Calculated properties

| Compound | Space group | System | Theory | Volume per atom [Å^3/atom] | experimental value |
|---|---|---|---|---|---|
| Sr2CdGe2OS6 | P-421m | - | PBE0 | 24 | - |
| intermetallic SrIn6Sn2 | P4/mmm, #123 | - | DFT (r2SCAN) | 29 | - |
| copper germanide (Cu8Ge3) | C2/m, #12 | - | DFT (r2SCAN) | 13 | - |
| intermetallic Nb11Os | Immm, #71 | 3 GPa | hybrid DFT (HSE06) | 17 | - |
| MgBeSiO4 | Pnma, #62 | - | DFT (r2SCAN) | 10 | - |
| CdZn3SeTe3 | Amm2, #38 | under biaxial strain of +0.5% in the (010) plane | DFT (PBEsol) | 28 | - |
| intermetallic NiPdCuSn | F-43m, #216 | - | DFT (r2SCAN) | 14 | - |
| TaN2 | C2/m | - | DFT (r2SCAN) | 12 | - |
| BaSr2WN4 | Pmn21 | - | DFT (r2SCAN) | 20 | - |
| La4SiPSe2 | P2/m, #10 | - | r2SCAN+rVV10 | 29 | - |
| chalcopyrite ZnSnP2 | - | - | DFT (r2SCAN) | 23 | - |
| intermetallic Nb3WMo | C2/m, #12 | - | DFT (r2SCAN) | 17 | - |
| intermetallic Mg8Rh2Au | C2/m, #12 | - | DFT (r2SCAN) | 18 | - |
| La4AsO2 | P3, #143 | - | r2SCAN+rVV10 | 24 | - |
| cubic perovskite KUO3 | - | - | DFT (r2SCAN) | 16 | - |
| intermetallic V4CrRh | P4_2/mmc, #131 | - | DFT (r2SCAN) | 13 | - |
| M'-LuTaO4 | - | under biaxial strain of -2% in the (100) plane | PET-MAD-S 1.6 (machine-learned potential) | 11 | unstrained LuTaO4 (P2/c): volume = 11.92 Å³/atom (diffraction) |
| MgAu5As | P4/mmm | - | DFT (r2SCAN) | 19 | - |
| orthorhombic CsPbBr3 | Pnma | - | DFT (PBEsol) | 37 | volume = 39.66 Å³/atom (293 K, diffraction) |
| intermetallic BaNi3Sn2 | P6_3/mmc, #194 | - | DFT (r2SCAN) | 21 | - |
| Y6Sb2AsSe3 | C2/m | - | r2SCAN+rVV10 | 26 | - |
| Ti3Au3Zn3Al2Ga | P-1, #2 | ordered P-1 structure with 56% unlike-atom pairs | PET-OMAD-S (machine-learned potential) | 15 | - |
| L21 Ni2FeAl | - | - | DFT (r2SCAN) | 12 | - |
| ScGeNbO6 | P-31m | - | DFT (r2SCAN) | 11 | - |